Calculations on Na2HgI4 in P-42m (on the lattice of Ag2HgI4) with r2SCANh yield a calculated bandgap of 2.8 eV. Calculations on orthorhombic CdSrC4 in Fmmm with r2SCAN yield a calculated bandgap of 0.0 eV. With PBE0@PBE, we obtain for cesium silver bismuth chloride double perovskite a calculated bandgap of 3.6 eV. As measured, it has a band gap of 2.77 eV (cubic double perovskite, powder, optical absorption). Calculations on KLaZr2O6 in Cm with HSE06 yield a calculated bandgap of 5.3 eV. With HSE06, we obtain for post-perovskite PtCaO3 a calculated bandgap of 3.1 eV. Calculations on graphite (C) in P63/mmc (at 4 GPa) with LDA yield a calculated bandgap of 0.0 eV. In experiments on C (graphite, P63/mmc) at ambient pressure, the band gap is 0.0 eV (0 K). With PBEsol+D3(BJ), we obtain for defect chalcopyrite CdGa2S4 in I-4 a calculated bandgap of 2.2 eV. Measurements on it find a band gap of 3.44 eV (single crystal, photoelectric measurements). Calculations on tetragonal ordered Mg0.8Cd0.2Se in I-4 with HSEsol yield a calculated bandgap of 3.1 eV. With r2SCAN+rVV10, we obtain for monoclinic Pb2Na2Se3 in C2/c a calculated bandgap of 1.5 eV. Calculations on cubic PtYAs in F-43m with r2SCAN yield a calculated bandgap of 0.0 eV. With r2SCAN, we obtain for monoclinic aluminium vanadate in P21/c a calculated bandgap of 3.8 eV. Calculations on monoclinic tungsten oxytribromide in C2/m with HSE06 yield a calculated bandgap of 1.3 eV. With r2SCAN+rVV10, we obtain for rhombohedral CoSrOSe in R3m a calculated bandgap of 1.2 eV. With PBE, we obtain for hexagonal Cu3Pd2Y in P6/mmm a calculated bandgap of 0.0 eV. With r2SCAN, we obtain for NaMgAlF6 in R3 a calculated bandgap of 8.2 eV. Calculations on monoclinic AlNi2KO6 in Cm with r2SCAN+rVV10 yield a calculated bandgap of 2.0 eV.